Simulation summary

| Compound | Space group | System | Theory | Remark | Result | experimental value |
|---|---|---|---|---|---|---|
| C35H27N3O2 | C2 | - | r2SCAN+rVV10 | - | calculated smallest direct band-gap energy Eg,dir 3.39 eV | - |
| K3VF6 | C2/m | - | r2SCAN+U | - | calculated smallest direct band-gap energy Eg,dir 1.86 eV | - |
| Li2Sn3(P2O7)2 | P-1 | - | r2SCAN | - | calculated smallest direct band-gap energy Eg,dir 3.32 eV; calculated band gap with SOC 3.06 eV | - |
| Li4MnCr3(PO4)4 | Pm | - | r2SCAN+U | - | calculated smallest direct band-gap energy Eg,dir 1.70 eV | - |
| inverse spinel NiAl2O4 | Imma | - | r2SCAN+U | - | calculated smallest direct band-gap energy Eg,dir 2.99 eV | - |
| ThRu4P12 | Im-3 | - | HSE06 | - | calculated smallest direct band-gap energy Eg,dir 0.80 eV; calculated band gap with SOC 0.37 eV; calculated SOC-corrected minimum direct gap 0.79 eV | - |
| InAlW2O8 | P-3m1 | - | r2SCAN+U | - | calculated smallest direct band-gap energy Eg,dir 4.30 eV; calculated band gap with SOC 4.15 eV; calculated SOC-corrected minimum direct gap 4.25 eV | - |
| C13H11N3O3S | C2 | - | r2SCAN+rVV10 | - | calculated smallest direct band-gap energy Eg,dir 1.80 eV | - |
| RbFeSiO4 | P63 | - | r2SCAN+U | - | calculated smallest direct band-gap energy Eg,dir 3.48 eV | - |
| Ca2AgPaS5 | Cmc21 | - | r2SCAN+rVV10 | - | calculated smallest direct band-gap energy Eg,dir 1.59 eV; calculated band gap with SOC 1.33 eV | - |
| Cs2SrPbCl6 | Fm-3m | - | HSE06 | - | calculated smallest direct band-gap energy Eg,dir 5.27 eV; calculated band gap with SOC 4.52 eV; calculated SOC-corrected minimum direct gap 4.52 eV | - |
| LiMgVO4 | I-4 | - | r2SCAN+U | - | calculated smallest direct band-gap energy Eg,dir 4.31 eV | LiMgVO4 (Cmcm): band gap 3.43 eV (powder, UV-Vis diffuse reflectance) |
| NaLiTlF5 | C2/c | - | HSE06 | - | calculated smallest direct band-gap energy Eg,dir 5.22 eV; calculated band gap with SOC 5.13 eV; calculated SOC-corrected minimum direct gap 5.20 eV | - |
| Cu2CdSiS4 | Pmn21 | on the r2SCAN structure | r2SCANh | - | calculated smallest direct band-gap energy Eg,dir 2.16 eV | band gap 2.45 eV (orthorhombic) |
| Ag2FeSiSe4 | Pmn21 | - | HSE06 | - | calculated smallest direct band-gap energy Eg,dir 2.03 eV | - |
| RbK3Ag2Sb2 | Pm | - | HSE06 | - | calculated smallest direct band-gap energy Eg,dir 1.88 eV; calculated band gap with SOC 1.66 eV; calculated SOC-corrected minimum direct gap 1.85 eV | - |
| chalcopyrite MgSiP2 | - | - | r2SCANh | - | calculated smallest direct band-gap energy Eg,dir 2.08 eV | band gap 2.34 eV (chalcopyrite, UV-vis-NIR transmittance) |
| CsYbCl3 | Pm-3m | - | HSE06 | - | calculated smallest direct band-gap energy Eg,dir 3.10 eV; calculated band gap with SOC 2.46 eV; calculated SOC-corrected minimum direct gap 2.46 eV | - |
| RbLiSeCl6 | P312 | - | HSE06 | - | calculated smallest direct band-gap energy Eg,dir 3.94 eV; calculated band gap with SOC 3.74 eV; calculated SOC-corrected minimum direct gap 3.78 eV | - |
| La4MgMo2O12 | P-1 | - | HSE06 | - | calculated smallest direct band-gap energy Eg,dir 1.97 eV | - |
| Cu2CrO5 | I41/a | - | r2SCAN+U | - | calculated smallest direct band-gap energy Eg,dir 1.51 eV | - |
| C7H10OS4Si | P-1 | - | HSE06 | - | calculated smallest direct band-gap energy Eg,dir 3.88 eV; calculated band gap with SOC 3.77 eV | - |
| NdAlO3 perovskite | R-3c | - | HSE06 | 4f levels left out | calculated smallest direct band-gap energy Eg,dir 5.78 eV | - |
| BaAg2Te2 | I4/mmm | - | HSE06 | - | calculated smallest direct band-gap energy Eg,dir 1.48 eV; calculated band gap with SOC 1.26 eV; calculated SOC-corrected minimum direct gap 1.26 eV | - |